DFT results

Compound & Space group & Case & experimental value & Theory & Result \\
\hline
double perovskite Ca$_3$OsO$_6$ & - & - & - & DFT (r2SCAN) & electron mass 20° off the [101] direction 4.9 m0; electron effective mass along the b axis 5.4 m0; electron mass 16° off the [10−1] direction 12 m0 \\
Cd2Sn2AsP3 & C2 & Sn vacancy & - & r2SCAN+rVV10 with HSE06 band edges & zero-phonon line for electron capture in charge state +2 0.70 eV; reorganization energy for electron capture by the q = +2 defect 0.48 eV \\
Na3LiCoTeO6 & C2 & - & - & r2SCAN+U & local magnetic moment on Co 2.62 Bohr magnetons \\
Bi2Ge3O9 & P63/m & - & a = 7.006, c = 9.786 Å (diffraction) & DFT (r2SCAN) & unit-cell parameter a 7.006 Å; c lattice constant 9.928 Å \\
Zr3Fe8Ga & P3m1 & - & - & DFT (r2SCAN) & worst-axis resistivity scaling figure of merit ρ$_0$ × λ 29.0 ×10⁻¹⁶ Ω m²; current spin polarisation P 46 % \\
trigonal InRu$_2$O$_6$ (0001) surface & #164 & In-terminated, with 3 O beneath & - & DFT (r2SCAN) & site-projected magnetic moment of the outermost Ru atoms 0.74 Bohr magnetons \\
Y10RhAl3 & P63/mmc & - & - & DFT (r2SCAN) & dω/dP of the highest-frequency phonon 9.2 cm-1/GPa; Grueneisen coefficient of the highest-lying vibrational mode 2.05; lowest mode Grüneisen parameter γ$_i$, excluding modes below 50 cm-1 0.1; bulk modulus (K) 54 GPa \\
Rb3Ag2CeCl9 & P-3m1 & - & - & r2SCAN+rVV10 & occupied Ce 4f band center relative to the valence band maximum -1.89 eV; number of electrons in occupied 3p states per Cl atom 5.5; occupied Cl 3p band center relative to the valence band maximum -3.08 eV \\